Computed values

When monoclinic SrInClBr2 in P2_1/m (+2.4% biaxial strain in the (001) plane) is calculated with r²SCAN, the strain energy is 2.969 meV per atom and the half-trace of the in-plane stress tensor (compression negative) is 0.557 GPa.

When orthorhombic La2Ni3Sn5 in Ibam is calculated with r²SCAN, the shortest Ni–Sn distance is 2.51 Å and the shortest La–Sn distance is 3.17 Å.

When tetragonal Co2NiSn in P4/mmm is calculated with r²SCAN (remark: doubtful: it relaxed to a cell whose proportions differ from the given one's by over 8%), the lowest Γ-point phonon frequency excluding acoustic modes (imaginary reported as negative) is 128.9 cm^-1.

When Tl2CeCu2Se4 in C2/m is calculated with r2SCAN+rVV10, the electron effective mass mn* (density of states) is 27 m_0, the effective DOS Nc (T = 300 K) is 3.6e+21 cm^-3, the gap to the next-higher conduction band is 0.00 eV, the hole effective mass is 1.7 m_0, the hole DOS effective mass is 3.5 m_0 and the valence band effective density of states Nv at 300 K is 1.6e+20 cm^-3.

When triclinic TlNpSn2Cl8 in P-1 is calculated with HSE06, the computed minimum direct band gap is 3.32 eV.

When a defect pair of a Zr-on-La substitution and a Sr-on-La substitution in hexagonal La2O3 is calculated with PBE0 (remark: the host may rearrange around Sr_La–Zr_La(+1)), the trap level Et − Ev (+1/0) is 1.13 eV.

We ran r2SCAN+rVV10 shifted to the HSE06 gap on tetragonal Ba3EuI8 in I4/mmm and found that its direct-transition absorption onset at α = 1 × 10⁴ cm⁻¹ is 4.18 eV, its computed energy difference ΔE (absorption onset minus band gap) is 0.72 eV, its direct-transition absorption onset at α = 10 × 10⁴ cm⁻¹ is 6.58 eV, its absorption coefficient at 589 nm from direct transitions is 0.00 per μm and its maximum theoretical PV efficiency for a 0.5-micrometer-thick absorber (direct absorption only) is 0.1 %.

When tetragonal ZnSb2O4 in P4_2/mbc is calculated with r²SCAN, the mass-specific heat capacity at 300 K is 0.381 J/(g K).

We ran r2SCAN shifted to the HSE06 gap on triclinic LaTaN3 in P1 and found that its long-wavelength index of refraction is 2.92, its electronic dielectric constant is 8.51, its index of refraction n for 589 nm light is 3.19, its double refraction at long wavelengths is 0.173, its birefringence at a wavelength of 589 nm is 0.238 and its direct-transition absorption onset at α = 1 × 10⁴ cm⁻¹ is 2.49 eV.

We ran HSE06 on monoclinic Pb4Sn3S6Se in Cm and found that its volume is 26.4 Å³/atom.

When hexagonal Hf6ZnSn2 in P-62m is calculated with r²SCAN, the incompressibility is 122 GPa.

We ran r²SCAN on Ca3Au4In in R-3m and found that its imaginary part of the interband dielectric function at 0.5 eV is 77, its imaginary part of the interband dielectric function at 0.75 eV is 45, its imaginary part of the interband dielectric function at 1 eV is 39, its imaginary part of the interband dielectric function at 1.25 eV is 34, its imaginary part of the interband dielectric function at 1.5 eV is 28 and its imaginary part of the interband dielectric function at 2 eV is 13.

We ran r²SCAN on monoclinic Hf2As4O13 in P2_1 and found that its self-trapped electron level depth is 2.97 eV.

We ran HSE06+D3(BJ) on 1T-ZrSe2 in P-3m1 and found that its computed direct gap Eg,dir is 1.803 eV. Experimentally, it has a smallest direct gap of 1.61 eV.

We ran r2SCAN+rVV10 with HSE06 band edges on H vacancy in C9H7AgN2 in P21 (site 2a at 0.45 0.34 0.78) and found that its ZPL for capture of a valence-band hole (initial charge state -1) is 2.87 eV, its structural relaxation energy after a defect of charge -1 captures a hole is 0.52 eV, its avg. phonon energy (h⁺ capture at q = -1) is 109 meV, its ΔEb (classical, nonradiative hole capture, q = -1) is 2.63 eV, its Eem (radiative h⁺ capture, initial charge -1) is 2.35 eV and its PL band width W(300 K) for hole capture by the -1 state is 0.57 eV.

When orthorhombic SrIrAl2 in Cmcm is calculated with r²SCAN, the average net Bader charge per Sr atom is 1.35 e, the average net Bader charge per Ir atom is -4.19 e and the average net Bader charge per Al atom is 1.42 e.